Laboratory data

formula & method & conventional cell volume \\
\hline
Ce2O3 (trigonal A-type sesquioxide, P-3m1, Z = 1, 300 K, neutron powder diffraction) & experiment & 79.46 Å³, or 15.89 Å³ per atom \\
CuAlO2 (delafossite, 2H, P63/mmc, 8 atoms per cell) & experiment & 80.31 Å³, or 10.04 Å³ per atom \\
Nd3Tl (Pm-3m, 4 atoms per cell, diffraction) & experiment & 119.2 Å³, or 29.81 Å³ per atom \\
Y2Fe14B (tetragonal R2Fe14B, P42/mnm, Z = 4) & experiment & 926 Å³, or 13.62 Å³ per atom \\
CsNdCdTe3 (Cmcm, 24 atoms per cell, 293 K, diffraction) & experiment & 916.7 Å³, or 38.20 Å³ per atom \\
CdH8Pb2C4Br2O4 (P-1, 42 atoms per cell, 293 K, diffraction) & experiment & 599.3 Å³, or 14.27 Å³ per atom \\
Na2ScCuF7 (Pnma, Z = 4, diffraction) & experiment & 585.7 Å³, or 13.31 Å³ per atom \\
Cs2CrH12S2O14 (P21/c, Z = 2, 293 K, diffraction) & experiment & 743.3 Å³, or 11.99 Å³ per atom \\
CaTiN2 (Pmmn, 8 atoms per cell, 293 K, diffraction) & experiment & 107.3 Å³, or 13.41 Å³ per atom \\
H6C5N2 (P212121, Z = 4, 150 K, diffraction) & experiment & 477.3 Å³, or 9.18 Å³ per atom \\
HfFe2 (MgNi2 type (C36), P63/mmc, Z = 8) & experiment & 348.7 Å³, or 14.53 Å³ per atom \\
Na2Cu4S3 (C2/m, Z = 4, diffraction) & experiment & 594.1 Å³, or 16.50 Å³ per atom \\
TbTiSi (P4/nmm, 6 atoms per cell, diffraction) & experiment & 122.6 Å³, or 20.44 Å³ per atom \\
Co7W6 (D8_5 type, R-3m, hexagonal axes, Z = 3) & experiment & 498.7 Å³, or 12.79 Å³ per atom \\
Hg3(SI)2 (Imma, 56 atoms per cell, single crystal, single-crystal X-ray diffraction) & experiment & 1734 Å³, or 30.97 Å³ per atom \\
Gd (α (hcp, A3), P63/mmc, 2 atoms per cell, 293 K) & experiment & 66.07 Å³, or 33.04 Å³ per atom \\